## triclinic C₂₄H₁₆F₄N₂O₄ in P1̄
r2SCAN+rVV10 results
distance to the convex hull: 288 meV/atom
atomization energy per atom: 5.26 eV atom⁻¹
density ρ: 1.65 g/cc

## Rb3SrPb2F9 in P-3m1
r2SCAN meta-GGA results
distance to the convex hull: 73 meV/atom
atomization energy per atom: 4.14 eV atom⁻¹
density ρ: 4.70 g/cc
E_form (SOC): -2.916 eV atom⁻¹

## orthorhombic AlNaS₄Si in Cmcm
r2SCAN meta-GGA results
distance to the convex hull: 44 meV/atom
atomization energy per atom: 4.15 eV atom⁻¹
density ρ: 2.21 g/cc

## monoclinic Cl₂F₄Rb₂Zr in C2/m
r2SCAN meta-GGA results
distance to the convex hull: 40 meV/atom
atomization energy per atom: 4.68 eV atom⁻¹
density ρ: 3.35 g/cc

## cubic EuF₆Fr₂Na in Fm3̄m
r2SCAN meta-GGA results
distance to the convex hull: 0.0 meV/atom
density ρ: 6.26 g/cc
E_form (SOC): -3.357 eV atom⁻¹

## Cs3Sc2As3 in P21/m
r2SCAN+rVV10 results
distance to the convex hull: 17 meV/atom
atomization energy per atom: 3.53 eV atom⁻¹
density ρ: 4.12 g/cc

## monoclinic C₇H₁₂O₆ in P2₁
r2SCAN+rVV10 results
distance to the convex hull: 203 meV/atom
atomization energy per atom: 4.53 eV atom⁻¹
density ρ: 1.64 g/cc

## calcite-type CO₃Sr in R3̄c
r2SCAN meta-GGA results
distance to the convex hull: 53 meV/atom
atomization energy per atom: 6.00 eV atom⁻¹
density ρ: 3.40 g/cc
experimental value: CO3Sr (Pnma): density = 3.7 g/cm³ (288 to 298 K)

## triclinic C₁₈H₁₆Cl₄N₂O₂ in P1̄
r2SCAN+rVV10 results
distance to the convex hull: 294 meV/atom
atomization energy per atom: 4.84 eV atom⁻¹
density ρ: 1.65 g/cc

## tetragonal Br₅CoCs₃ in I4/mcm
r2SCAN+U+rVV10 results
distance to the convex hull: 0.0 meV/atom
density ρ: 4.19 g/cc

## Cs3KHg2Cl8 in P-3m1
r2SCAN+rVV10 results
distance to the convex hull: 57 meV/atom
atomization energy per atom: 2.77 eV atom⁻¹
density ρ: 3.82 g/cc
E_form (SOC): -1.679 eV atom⁻¹

## RbBePO4 in Pna21
r2SCAN meta-GGA results
distance to the convex hull: 0.0 meV/atom
atomization energy per atom: 5.45 eV atom⁻¹
density ρ: 3.39 g/cc

## monoclinic Br₆MgV₂ in C2/m
r2SCAN+U+rVV10 results
distance to the convex hull: 0.0 meV/atom
density ρ: 4.32 g/cc

## tetragonal Ba₄S₁₀U₃ in I4/mmm
r2SCAN+rVV10 results
distance to the convex hull: 96 meV/atom
atomization energy per atom: 5.46 eV atom⁻¹
density ρ: 5.22 g/cc
E_form (SOC): -2.075 eV atom⁻¹

## NiCr3(PO4)4 in Pm
r2SCAN+U results
distance to the convex hull: 46 meV/atom
density ρ: 3.82 g/cc

## triclinic As₂F₁₄K₄Sn in P1̄
r2SCAN meta-GGA results
distance to the convex hull: 0.0 meV/atom
atomization energy per atom: 3.93 eV atom⁻¹
density ρ: 3.42 g/cc
E_form (SOC): -2.753 eV atom⁻¹

## monoclinic Cl₆NaTl₃ in P2₁/c
r2SCAN+rVV10 results
distance to the convex hull: 1 meV/atom
atomization energy per atom: 2.92 eV atom⁻¹
density ρ: 5.14 g/cc
E_form (SOC): -1.272 eV atom⁻¹

## monoclinic Br₅KZn₂ in P2₁/m
r2SCAN+rVV10 results
distance to the convex hull: 36 meV/atom
atomization energy per atom: 2.69 eV atom⁻¹
density ρ: 3.87 g/cc

## triclinic C₁₄H₁₃BrCl₂N₂O₂PtS in P1̄
r2SCAN+rVV10 results
distance to the convex hull: 302 meV/atom
atomization energy per atom: 4.81 eV atom⁻¹
density ρ: 2.42 g/cc
E_form (SOC): -0.168 eV atom⁻¹

## orthorhombic NiRb₂S₄W in Fddd
r2SCAN+rVV10 results
distance to the convex hull: 0.0 meV/atom
atomization energy per atom: 4.46 eV atom⁻¹
density ρ: 4.34 g/cc
E_form (SOC): -1.041 eV atom⁻¹

## orthorhombic Cl₅LiMnRb₂ in Cmc2₁
r2SCAN+U+rVV10 results
distance to the convex hull: 57 meV/atom
density ρ: 2.84 g/cc

## rhombohedral Ba₃InLaSe₆ in R3̄c
r2SCAN+rVV10 results
distance to the convex hull: 0.0 meV/atom
atomization energy per atom: 4.75 eV atom⁻¹
density ρ: 5.64 g/cc

## CuCoAlO4 in P4122
r2SCAN+U results
distance to the convex hull: 52 meV/atom
density ρ: 5.17 g/cc

## monoclinic AgScSnTe₃ in P2₁/m
r2SCAN+rVV10 results
distance to the convex hull: 51 meV/atom
atomization energy per atom: 3.73 eV atom⁻¹
density ρ: 6.48 g/cc
E_form (SOC): -0.657 eV atom⁻¹

## monoclinic FeLa₂O₆Tl in P2₁/c
r2SCAN+U results
distance to the convex hull: 50 meV/atom
density ρ: 7.66 g/cc
E_form (SOC): -2.544 eV atom⁻¹

## monoclinic MoO₃ in Pc
r2SCAN meta-GGA results
distance to the convex hull: 15 meV/atom
atomization energy per atom: 5.59 eV atom⁻¹
density ρ: 4.40 g/cc
experimental value: MoO3 (orthorhombic, Pnma): density = 4.71 g/cm³; MoO3 (rhombic, Pnma): cohesive energy = 5.5367 eV per atom (0 K)

## monoclinic ordered Rb₀.₅Na₀.₅FeCl₃ in C2/c
r2SCAN+U+rVV10 results
distance to the convex hull: 55 meV/atom
density ρ: 2.68 g/cc

## tetragonal Cl₆CuFr₂Mn in I4/mmm
r2SCAN+U+rVV10 results
distance to the convex hull: 17 meV/atom
density ρ: 4.88 g/cc
E_form (SOC): -1.653 eV atom⁻¹

## triclinic C₁₆H₁₈NPS₂ in P1̄
r2SCAN+rVV10 results
distance to the convex hull: 148 meV/atom
atomization energy per atom: 4.79 eV atom⁻¹
density ρ: 1.36 g/cc

## monoclinic In₂Te₃ in Cc
r2SCAN+rVV10 results
distance to the convex hull: 7 meV/atom
atomization energy per atom: 2.97 eV atom⁻¹
density ρ: 5.63 g/cc
E_form (SOC): -0.409 eV atom⁻¹
experimental value: In2Te3 (F-43m): cohesive energy = 2.72 eV per atom (heats of formation), formation enthalpy = -192 kJ/mol; In2Te3 (sphalerite, F-43m): density = 5.8 g/cm³ (high-temperature form)

## SrWON2 in Pmc21
r2SCAN meta-GGA results
distance to the convex hull: 30 meV/atom
atomization energy per atom: 6.01 eV atom⁻¹
density ρ: 8.08 g/cc
E_form (SOC): -1.563 eV atom⁻¹

## trigonal Cl₇Mo₃Se in P3m1
r2SCAN+U+rVV10 results
remark: One compound that might be among its lowest competing phases, Mo15Se19 (from the Materials Project, space group P6_3/m, with 68 atoms in its primitive cell), went uncalculated, so the energy above the hull may be too low
distance to the convex hull: 15 meV/atom